Simulation summary

Formula & Symmetry & System & Method & Calculated widest gap near the Fermi level [eV] & Calculated gap between filled and empty levels [eV] & experimental value \\
\hline
silicon & P-1, #2 & neutral vacancy (site 4 of 4), calculated in a cell of 32 atoms & HSE06 hybrid DFT & 0.650 & 0.650 & undoped Si (diamond cubic, Fd-3m): band gap = 1.1 eV \\